Calculated properties

Formula, Space group, Case, expt., Functional, Result
MgFe₂B₂, "I4/mmm, No. 139", -, -, HISS, computed energy band gap 0.00 eV
TiRu6Ga5, Cmmm, -, -, "r2SCAN, harmonic", "maximum phonon energy ħω_max (r²SCAN) 275 cm⁻¹; lowest cell-doubling phonon frequency (r2SCAN, negative if imaginary) 65 cm⁻¹; band-edge frequency ratio f_upper/f_lower of the first phononic bandgap calculated with r2SCAN (1 if no gap exists) 1; harmonic vibrational heat capacity per unit volume at 298 K calculated with r2SCAN 2.84 MJ/(m³·K)"
"Pnma Sb₂Se₃(101)/Pm3̄m BaSnO₃(100) heterojunction, fit 2", -, -, -, r2SCAN+rVV10 with HSE06 band edges, valence band offset (film relative to the substrate) 2.04 eV; conduction band offset (film relative to the substrate) 0.798 eV
Hf3Ru2Pt, P4/mmm, -, -, r2SCAN meta-GGA, stiffness coefficient c11 319 GPa; stiffness coefficient c12 120 GPa; stiffness coefficient c13 171 GPa; stiffness coefficient c33 251 GPa; stiffness coefficient c44 70.1 GPa; stiffness coefficient c66 67.3 GPa
SrMn₂(P₂O₇)₂, "P1̄, No. 2", at 300 K, -, r2SCAN+U, percentage ratio of third-order to harmonic forces under classical thermal sampling 14; Γ_4ph as a percentage of Γ_total for heat-carrying phonons 19; percentage of κ_lat carried by phonon coherences 15
FrNd(SO₄)₂, "P3̄, No. 147", -, -, r2SCAN meta-GGA, energy separation between the two highest valence bands 0.00 eV
LiNbO3-type LiTaO₃, -, -, -, r2SCAN+rVV10, net magnetization 0.00 μ_B/atom
CoNi, "Pm3̄m, No. 221", -, "Co0.5Ni0.5 (alloy, fcc, Fm-3m): saturation moment per atom = 1.173 μB (298 K); CoNi (alloy, Fm-3m): ordered moment = 1.8 μB (for Co, neutron diffuse scattering)", r2SCAN meta-GGA, highest magnetic moment on any atom 2.02 μB; spontaneous magnetization 1.43 T; Fermi-level spin polarization magnitude 73 %; energy of the lowest non-ferromagnetic order relative to the ferromagnetic state 56 meV per magnetic atom
YPtSn, "P6₃mc, No. 186", -, -, r2SCAN+SOC, ΔEf -1.11 eV per atom
YAuIn2, I4/mmm, -, -, r2SCAN meta-GGA, ΔEf -0.64 eV per atom
Ni2Pd5Pt2, C2/m, -, -, r2SCAN meta-GGA, Ni 3d projected DOS at the Fermi level (states/eV per Ni atom) 1.07; Pd 4d projected DOS at the Fermi level (states/eV per Pd atom) 0.90; Pt 5d projected DOS at the Fermi level (states/eV per Pt atom) 1.00
C₁₄H₁₄O₄, "P1̄, No. 2", -, -, r2SCAN+rVV10 shifted to the HSE06 gap, long-wavelength refractive index 1.80; electronic part of the relative permittivity (εel) 3.23; refractive index at 589 nm 1.86; Δn (long-wavelength limit) 0.373; birefringence value (Δn) at λ = 589 nm 0.468; reciprocal dispersive power 14
RuIn₃, "P4₂/mnm, No. 136", +0.75% biaxial strain in the (110) plane, -, PET-MAD-S 1.6+D3(BJ) (machine-learned potential), cell volume per atom 22.2 Å3/atom
Sr6Sc2Al4O15, C2, Fe on Sc's site, -, r2SCAN with HSE06 band edges, (1−/3−) defect level above the top of the valence band 5.54 eV; (1−/3−) defect level below the bottom of the conduction band 0.24 eV
C₄H₁₂Cl₂PtS₂, "P2₁/c, No. 14", at 0.5 GPa, -, SCAN, conduction-band effective mass 1.39 mₑ
C₂₁H₁₅FO₂, "P2₁, No. 4", -, -, r2SCAN+rVV10, energy separation between the two highest valence bands 0.00 eV